Rb2AgHgF6 (space group I4/mmm) by DFT (r2SCAN) → density 5.47 g/cm³, energy above competing phases 16 meV/atom, cohesive energy 3.12 eV/atom
Ir3O8 (space group Cmmm) by WC → calculated band gap 0.00 eV
CdP4 (cadmium tetraphosphide) (space group P21/c) by hybrid DFT (HSE06) → calculated least direct gap 1.12 eV [experimental value: band gap 1.15 eV (monoclinic, polycrystal, thermal gap from electrical measurements, resistivity and Hall constant)]
K4HfTiO6 (space group Cm) by at 0 K, r2SCAN → largest clamped Pockels coefficient r 4.46 pm/V, clamped n³r in the best direction 25.9 pm/V, largest clamped n³r over the permittivity along the field 1.56 pm/V
rock-salt KCl (space group Fm-3m) by DFT-PBEsol → mean electron mass 0.44 electron masses [experimental value: electron mass 0.922 m_e (polaron mass, low temperature, cyclotron resonance)]
rock salt rubidium chloride (space group Fm-3m) by PBE+D3(BJ) → volume 36.4 Å³ per atom [experimental value: volume 35.60 Å³/atom (diffraction)]
Li2TlBi2 (space group I4mm) by r2SCAN+rVV10 → energy of formation -0.27 eV per atom
InGaAs2 (space group R3m), neutral As_In center (site 2 of 2), 32-atom simulation cell by RPBE → calculated gap between filled and empty levels 0.000 eV
Ti2AlB2 (space group Cmmm) by DFT (r2SCAN) → energy of formation -0.82 eV per atom
Al4P3Sb (space group P1), Ge_P center (site 2 of 3), 1 out of 12 by r2SCAN+D3(BJ) → calculated widest gap near the Fermi level 0.863 eV, calculated gap between filled and empty levels 0.000 eV
Be4Te3S (space group P-43m) by DFT-PBE (remark: doubtful: it includes the strain energy of another functional's geometry) → energy of mixing from BeTe and BeS in the F-43m structure 63.17 meV/atom
TaCoB2 (space group Pnma) by DFT (r2SCAN) → spin polarisation of the current, negative for the minority spin 0.0 %, lowest plasma frequency of any direction 1.82 eV, highest plasma frequency of any direction 2.01 eV, resistivity times mean free path 30.8 10⁻¹⁶ Ω m², resistivity times mean free path, along the best axis 28.2 10⁻¹⁶ Ω m², resistivity times mean free path, along the worst axis 35.9 10⁻¹⁶ Ω m²
Pt5SnP (space group P4/mmm), (112) surface by DFT (r2SCAN) → surface energy 1.15 J/m²
AuRhF6 (space group R-3) by DFT (r2SCAN) → elongation of the equilibrium shape 1.17, flatness of the equilibrium shape 1, share of the equilibrium shape on its main form of face 100 %, mean surface energy of the equilibrium shape 0.18 J/m², formation energy of a 5 nm particle -1.409 eV per atom, sphericity of the equilibrium shape 0.80
Eu3Sn (space group Pm-3m) by DFT (r2SCAN) → density 7.44 g/cm³, energy above competing phases 23 meV/atom, cohesive energy 2.98 eV/atom, states at Fermi level 0.60 per eV per atom
TaMnNi2 (space group I-4m2) by DFT-PBE → largest atomic moment 2.67 μB, magnetisation 0.69 T, size of the spin polarisation at Fermi level 58 %, lead of parallel spins over the best other order 60 meV per magnetic atom